Calculated properties

Crystal, Space group, measured, Functional, Result
Cu3Mn, "I4/mmm, #139", -, DFT-PBEsol, resistivity at room temperature with current parallel to a 4.4 micro-ohm cm; resistivity parallel to c at room temperature 3.4 micro-ohm cm
Rh3Li, "Imm2, #44", -, DFT-r2SCAN, resistivity at room temperature with current parallel to a 7.5 micro-ohm cm; b-axis resistivity at room temperature 19 micro-ohm cm; resistivity parallel to c at room temperature 12 micro-ohm cm
Ta2Te, P4/nmm, -, PBEsol + SOC, resistivity at room temperature with current parallel to a 96 micro-ohm cm; resistivity parallel to c at room temperature 240 micro-ohm cm
alpha-MoSi2, -, "resistivity = 21.6 μΩ cm (tetragonal, ceramic, 298 K), resistivity = 12.6 μΩ cm (single crystal, along c, 293 K)", DFT-r2SCAN, resistivity at room temperature with current parallel to a 17 micro-ohm cm; resistivity parallel to c at room temperature 12 micro-ohm cm
HfSc4N4, "R-3m, #166", -, DFT-r2SCAN, resistivity at room temperature with current parallel to a 21 micro-ohm cm; resistivity parallel to c at room temperature 100 micro-ohm cm
ZrSi2-type HfSi2, -, "resistivity = 45 μΩ cm, resistivity = 50 μΩ cm (295 K)", DFT-r2SCAN, resistivity at room temperature with current parallel to a 14 micro-ohm cm; b-axis resistivity at room temperature 37 micro-ohm cm; resistivity parallel to c at room temperature 12 micro-ohm cm
BaLi4, "P63/mmc, #194", -, DFT-r2SCAN, resistivity at room temperature with current parallel to a 59 micro-ohm cm; resistivity parallel to c at room temperature 38 micro-ohm cm
anticotunnite Mg2Si, -, -, DFT-r2SCAN, resistivity at room temperature with current parallel to a 47 micro-ohm cm; b-axis resistivity at room temperature 56 micro-ohm cm; resistivity parallel to c at room temperature 83 micro-ohm cm